DFT results

crystal  symmetry  case  experiment  method  remark  result
RbNaTa2O6 (rubidium sodium tantalum oxide)  Pmm2  -  -  r²SCAN  -  volume 13 Å³/atom
ThBi2  P4/nmm  -  -  r2SCAN+rVV10  -  share of sunlight that a flat surface absorbs 47 %; plasmonic quality −ε1/ε2 at 1064 nm 0.55; reflectance at 1064 nm 66 %; transmittance of daylight through a film 10 nm thick 22 %; contrast of the reflectance between polarisations at 1064 nm 28 points
PbCO3  R3m  -  -  r2SCAN, static, by perturbation theory  -  powder's static d 5.57 pm/V; static d for like polarisations in the best direction 8.12 pm/V
Sr2MnTiO6  P4/mmm  -  -  r2SCAN+U  -  density 5.43 g/cm³; energy above competing phases 10 meV/atom
magnesium perchlorate  I-4m2  -  Mg(ClO4)2 (P21/c): density = 2.6 g/cm³ (298 K)  r²SCAN  -  density 2.87 g/cm³; energy above competing phases 170 meV/atom; cohesive energy 2.90 eV/atom
cubic perovskite cesium magnesium fluoride  -  -  -  r²SCAN  -  density 4.82 g/cm³; energy above competing phases 48 meV/atom; cohesive energy 4.46 eV/atom
Sn2SeS3  R-3m  -  -  HSE06  -  calculated least direct gap 1.62 eV
KLuO2 (potassium lutetium oxide)  R-3m  -  -  r2SCAN+rVV10  -  formation energy -3.1 eV/atom
strontium zirconate  Cm  cell parameters taken from CaZrO3  -  HSE06@PBE  -  calculated smallest direct gap 5.133 eV
TmAgGe2S4  Pm  -  -  r2SCAN+rVV10  4f moments left out  net magnetic moment 0.0 μB/atom
MoIBr3  P2/m  -  -  r2SCAN+rVV10  -  volume 33 Å³/atom
MnPt5As (manganese platinum arsenide)  P4/mmm  -  -  phonons alone in PBEsol, with the spins held in order, at 300 K  -  phonon-limited mean free path of electrons at 300 K 14.7 nm; phonon-limited resistivity at 300 K 11.73 μΩ cm
K2SrBe2F8 (potassium strontium beryllium fluoride)  R-3m  -  -  r2SCAN+rVV10  -  calculated band gap 8.4 eV
cubic strontium chloride  -  +0.5% equibiaxial strain in (110)  unstrained SrCl2 (Fm-3m): volume = 28.23 Å³/atom (diffraction)  PBE+D3(BJ)  -  volume 29 Å³/atom
Li2ZnBe2Se4 (lithium zinc beryllium selenide)  I-42m  -  -  r2SCANh  -  formation energy -0.9 eV/atom
Na4Mg3ZnAs4  I-42m  -  -  PBEsol  -  formation energy -0.6 eV/atom